DFT results

TlLaSe2 [R-3m], element: Tl; r2SCAN, harmonic; high-to-low edge ratio of the lowest-lying vibrational band gap at the r2SCAN level (1 if no gap opens): 1; vibrational zero-point energy at the r²SCAN level: 17.3 meV atom⁻¹; DFT (r2SCAN) vibrational entropy at T = 298 K: 195.6 J/(mol K); average vibrational frequency of Tl (r2SCAN): 39 cm^-1; average force constant of the Tl atoms from the r2SCAN meta-GGA: 21 N/m; single-axis r.m.s. atomic displacement √⟨u²⟩ of Tl at T = 0 K (r2SCAN meta-GGA): 0.0475 Å
orthorhombic NiGe [Pnma]; PET-OMAD, quasi-harmonic to first order, at constant pressure (on a structure that the potential relaxed and DFT didn't); constant-pressure heat capacity at 300 K from a machine-learning potential: 47.8 J/(mol K)
Hf2BN [R-3m]; PET-OMAD, quasi-harmonic to first order, at constant pressure (on a structure that the potential relaxed and DFT didn't); constant-pressure heat capacity at 300 K from a machine-learning potential: 78.4 J/(mol K)
C [Fd-3m]; PET-OMAD-S (machine-learned potential); mean linear expansion coefficient α at 300 K: 1.263 ×10⁻⁶ K⁻¹; Grüneisen γ(300 K): 0.834; CP(T = 300 K): 6.519 J/(mol K); S at 298.15 K: 2.455 J/(mol K) [experiment: linear thermal expansion coefficient 1 10⁻⁶/K (293 K, selected literature value), Grüneisen parameter 1.1 (diamond, 298 K, from expansion), heat capacity 6.1 J/(mol K) (298.15 K, evaluated table of thermochemical data), standard entropy 2.4 J/(mol K) (diamond, 298 K)]
galena (PbS) [Fm-3m]; DFT-PBEsol; mean linear expansion coefficient α at 300 K: 20.04 ×10⁻⁶ K⁻¹; CP(T = 300 K): 50.36 J/(mol K); S at 298.15 K: 89.68 J/(mol K) [experiment: linear thermal expansion coefficient 20.4 10⁻⁶/K (cubic, single crystal, temperature range uncertain), heat capacity 49.6 J/(mol K) (galena, 273 K), standard entropy 91.2 J/(mol K) (298.15 K, evaluated compilation)]
LiCuIn2S4 [I-4]; PET-OMAD, quasi-harmonic to first order, at constant pressure (on a structure that the potential relaxed and DFT didn't); constant-pressure heat capacity at 300 K from a machine-learning potential: 180.8 J/(mol K)
antifluorite Mg2Sn [Fm-3m], under 1.5 GPa pressure; DFT-PBEsol; lowest ω_opt(Γ) (< 0 if imaginary): 202.1 cm^-1; mean linear expansion coefficient α at 300 K: 13.91 ×10⁻⁶ K⁻¹; Grüneisen γ(300 K): 1.333; CP(T = 300 K): 71.67 J/(mol K); S at 298.15 K: 99.99 J/(mol K) [experiment: Mg2Sn (Fm-3m) at ambient pressure: linear thermal expansion coefficient 16 10⁻⁶/K (300 K), Grüneisen parameter 1.27 (high-temperature value, thermal expansion), heat capacity 72.5 J/(mol K) (300 K), standard entropy 101.5 J/(mol K) (298 K)]
ScTiRh5P2 [P4/mmm]; PET-MAD, by thermodynamic integration; Tm (universal MLIP): 1215 K; latent heat of fusion (universal MLIP): 155.7 kJ/mol; ΔV/V on melting (uMLIP): 3.6 %
CaZn7O8 [P3m1]; r2SCAN, quasi-harmonic to first order, at constant pressure, with the electrons' part, if any; Cp(300 K) from r2SCAN: 323 J/(mol K)
Co2FeSi [Fm-3m]; r2SCAN, quasi-harmonic to first order, at constant pressure, with the electrons' part, if any; Cp(300 K) from r2SCAN: 89.2 J/(mol K)
CaSc5Al4 [P4/mmm], element: Ca; PET-MAD, harmonic (on a structure that the potential relaxed and DFT didn't); MLIP ratio of the top to the bottom of the first phonon gap (1 if gapless): 1.1; vibrational zero-point energy calculated with a machine learning force field: 36.3 meV atom⁻¹; vibrational entropy at 298 K by a learned potential: 298 J/(mol K); constant-volume heat capacity CV at 298 K (MLIP, harmonic approximation): 230 J/(mol K); Ca phonon band center (MLIP): 142 cm^-1; 1D u_rms (Ca, 298 K, ML potential): 0.115 Å
NbAs2 [C2/m]; DFT-PBEsol; lowest ω_opt(Γ) (< 0 if imaginary): 131.6 cm^-1; mean linear expansion coefficient α at 300 K: 6.861 ×10⁻⁶ K⁻¹; Grüneisen γ(300 K): 1.314; CP(T = 300 K): 69.72 J/(mol K); S at 298.15 K: 85.56 J/(mol K)
Zr2CN [P4/mmm]; PET-OMAD-S (machine-learned potential); mean linear expansion coefficient α at 300 K: 6.136 ×10⁻⁶ K⁻¹; Grüneisen γ(300 K): 1.639; CP(T = 300 K): 77.12 J/(mol K); S at 298.15 K: 69.96 J/(mol K)
LiAuAs [F-43m]; PET-OMAD, harmonic (on a structure that the potential relaxed and DFT didn't); MLIP ratio of the top to the bottom of the first phonon gap (1 if gapless): 1.37; vibrational zero-point energy calculated with a machine learning force field: 32.4 meV atom⁻¹; vibrational entropy at 298 K by a learned potential: 111.3 J/(mol K); constant-volume heat capacity CV at 298 K (MLIP, harmonic approximation): 69.3 J/(mol K)
LiBO2 [Pna21]; PBEsol, harmonic; upper bound over lower bound of the lowest phononic bandgap from DFT-PBEsol (taken as 1 without a gap): 1; ZPE (PBEsol): 112.2 meV atom⁻¹; vibrational entropy at 298 K (PBEsol): 35.2 J/(mol K); constant-volume heat capacity at 298 K (PBEsol, harmonic approximation): 54.0 J/(mol K) [experiment: LiBO2 (P21/c): heat capacity 59.8 J/(mol K) (298.15 K); LiBO2 (monoclinic, P21/c): standard entropy 51.7 J/(mol K) (298 K)]
Li3HgCd2Sb3 [I-4m2], temperature: 600; PET-MAD, anharmonic (SCPH), on a structure that the potential relaxed and DFT didn't; vibrational free energy F_vib at T = 600 K (SCPH, ML potential): -202.6 meV atom⁻¹; SCPH vibrational entropy S_vib at 600 K (MLIP): 517.5 J/(mol K); minimum T with no imaginary phonon modes (SCPH + MLIP): 0.0 K; anharmonicity measure σ^A at 600 K without zero-point motion (SCPH, machine-learned potential): 0.46